Calculated properties

formula & space group & method & result & observed \\
\hline
zircon-type ThSiO4 & - & r2SCAN meta-GGA & calculated least direct gap 5.69 eV & - \\
Ge2ICl7 & R3m & HSE06 hybrid DFT & calculated least direct gap 4.16 eV & - \\
Pb2SnGeTe4 & Cmmm & HSE06 hybrid DFT & calculated least direct gap 0.64 eV & - \\
barium mercury selenide (BaHgSe2) & Pmc2_1 & DFT (PBE) & calculated least direct gap 0.96 eV & band gap 1.56 eV (optical diffuse reflectance spectroscopy) \\
TiGe2O6 & C2 & HSE06 hybrid DFT & calculated least direct gap 6.18 eV; density 3.38 g/cm³; energy above competing phases 28 meV/atom & - \\
ZrOF2 & C2/m & DFT (PBE) & calculated least direct gap 3.92 eV & - \\
LiBF4 & P-42m & HSE06 hybrid DFT & calculated least direct gap 11.23 eV & - \\
BaGaH5 & Pmn21 & HSE06 hybrid DFT & calculated least direct gap 4.52 eV & - \\
Ag3TeBr & R3 & r²SCAN+rVV10 & calculated least direct gap 1.25 eV & - \\
GaPN2 & Pc & HSE06 hybrid DFT & calculated least direct gap 3.83 eV; density 4.26 g/cm³ & - \\
potassium cobalt oxide (KCo4O5) & C2/m & r²SCAN+U & calculated least direct gap 0.96 eV & - \\
YBiPo2Se & R3m & optB86b-vdW & calculated least direct gap 0.75 eV & - \\
tungsten oxide (WO3) & Cmcm & HSE06 hybrid DFT & calculated least direct gap 2.83 eV; calculated band gap with spin-orbit coupling 2.62 eV & WO3 (P21/c): smallest direct gap 3.5 eV (direct optical gap, photoelectrochemical); WO3 (phase not stated): band gap 2.8 eV (orthorhombic) \\
molybdenum sulfide (MoS2) & R3m & DFT (PBE) & calculated least direct gap 1.67 eV & - \\
bismoclite (BiOCl) & - & HSE06 hybrid DFT & calculated least direct gap 4.28 eV; density 7.26 g/cm³; energy above competing phases -71 meV/atom & smallest direct gap 3.5 eV (298 K, optical absorption), density 7.72 g/cm³ (288 K) \\
SiI3 & R-3 & rev-vdW-DF2 & calculated least direct gap 2.60 eV & - \\
SbSI3Cl6 & R-3m & r²SCAN+D4 & calculated least direct gap 0.76 eV & - \\
potassium vanadium oxide (KV2O4) & Pmmn & r²SCANh & calculated least direct gap 1.11 eV; density 3.62 g/cm³ & - \\
InSbO4 & P2/c & HSE06 hybrid DFT & calculated least direct gap 3.12 eV; density 6.92 g/cm³; energy above competing phases 11 meV/atom & InSbO4 (tetragonal, P42/mnm): density 6.89 g/cm³ (calculated from lattice parameters) \\
Ga2Al2SeS5 & Pmc21 & HSE06 hybrid DFT & calculated least direct gap 3.34 eV & - \\
cesium tin iodide (CsSnI3) & C2/m & r²SCAN+rVV10 & calculated least direct gap 2.46 eV & - \\
Li3SrAlTe4 & P-43m & HSE06 hybrid DFT & calculated least direct gap 2.78 eV & - \\
NaBiCd2F8 & I4/mmm & HSE06 hybrid DFT & calculated least direct gap 6.09 eV & - \\
lithium tin fluoride (LiSnF3) & R3m & HSE06 hybrid DFT & calculated least direct gap 5.21 eV & - \\